Measured properties

[lab-measured] Cl (Cmce, 8 atoms per cell, 22 K, diffraction): unit-cell volume = 220 Å³
[lab-measured] C3H7O2N (P212121, Z = 4, 296 K, diffraction): unit-cell volume = 429 Å³
[lab-measured] KZnBP2O8 (C2/c, 104 atoms per cell, diffraction): unit-cell volume = 1360 Å³
[lab-measured] AgI (β (wurtzite), P63mc, 4 atoms per cell, 413 K, neutron diffraction): unit-cell volume = 138 Å³
[lab-measured] NaCo2H3S2O8 (P-1, Z = 2, 293 K, diffraction): unit-cell volume = 361 Å³
[lab-measured] Dy (hcp, P63/mmc, 2 atoms per cell, 298 K): unit-cell volume = 63 Å³
[lab-measured] Ba3Cr2MoO9 (hexagonal BaTiO3 type, P63/mmc, Z = 2): unit-cell volume = 397 Å³
[lab-measured] Hg3Te2Br2 (cubic, I213, 28 atoms per cell): unit-cell volume = 866 Å³
[lab-measured] NH4H2PO4 (I-42d, Z = 4, 288 to 298 K): unit-cell volume = 422 Å³
[lab-measured] ThCo (Cmcm, 8 atoms per cell): unit-cell volume = 169 Å³
[lab-measured] Sn4Pd (Ccce, Z = 4): unit-cell volume = 471 Å³
[lab-measured] Ba5Cu4ClF17 (P-62m, 81 atoms per cell, diffraction): unit-cell volume = 1280 Å³
[lab-measured] Li2La2Ti3O10 (I4/mmm, 34 atoms per cell, powder X-ray diffraction): unit-cell volume = 390 Å³
[lab-measured] Ba2ZrS4 (I4/mmm, Z = 2, single crystal, 100 K, single-crystal X-ray diffraction): unit-cell volume = 375 Å³
[lab-measured] Ca2BHN2 (Pnma, Z = 4, diffraction): unit-cell volume = 337 Å³
[lab-measured] C10H18MgN12O6 (P-1, Z = 1, 100 K, diffraction): unit-cell volume = 467 Å³